Calculated properties

Within r²SCAN, Fe<sub>3</sub>Ni<sub>2</sub>Rh<sub>3</sub> [Immm] is found to have a calculated VBM–CBM gap of 0.00 eV. Bi4Se4TeS [C2/m] was studied in HSE06, where its calculated VBM–CBM gap equals 0.87 eV. GaKO<sub>2</sub> [Pbca] was studied in DD-r²SCANH with spin-orbit coupling, where its calculated VBM–CBM gap equals 6.87 eV. Within PBEsol+D3(BJ), NaS<sub>2</sub>Tl [C2/m] is found to have a calculated VBM–CBM gap of 0.73 eV. C13H13AgN4O4S [P-1] was studied in HSE06, where its calculated VBM–CBM gap equals 3.86 eV. Within r²SCAN, Co<sub>4</sub>Ir<sub>4</sub>Ni [I4/mmm] is found to have a calculated VBM–CBM gap of 0.00 eV. Within r²SCAN+rVV10, AuH<sub>2</sub>K<sub>3</sub> [P2<sub>1</sub>/m] is found to have a calculated VBM–CBM gap of 2.70 eV. NiO<sub>5</sub>SbSc [P3c1] was studied in r²SCAN+U, where its calculated VBM–CBM gap equals 2.78 eV. Within HSE06, Hf<sub>2</sub>Te<sub>3</sub> [P2<sub>1</sub>/m] is found to have a calculated VBM–CBM gap of 0.00 eV. LiNiO2 [P21/c] was studied in HSE06, where its calculated VBM–CBM gap equals 2.17 eV. When LiNiO2 (R-3m) is measured, the band gap is 0.4 eV (powder). Within HSE06, SrPb2SnTe3S [Pm] (-2% uniaxial strain along [100]) is found to have a calculated VBM–CBM gap of 1.03 eV. HfO<sub>6</sub>Pt<sub>2</sub> (11-20) [P-31m] (10.4 Å thin film) was studied in HISS, where its calculated VBM–CBM gap equals 2.45 eV. Bi<sub>2</sub>CoMgO<sub>6</sub> [P2<sub>1</sub>/c] was studied in r²SCAN+U, where its calculated VBM–CBM gap equals 0.00 eV. AsErO<sub>4</sub> [I4<sub>1</sub>/amd] was studied in HSE06 (remark: 4f levels left out), where its calculated VBM–CBM gap equals 6.06 eV. Within HSE06, As<sub>3</sub>GaHf<sub>2</sub> [P-4m2] is found to have a calculated VBM–CBM gap of 0.00 eV. Within rSCAN, KNaNb<sub>2</sub>O<sub>6</sub> [P4/mmm] is found to have a calculated VBM–CBM gap of 1.98 eV.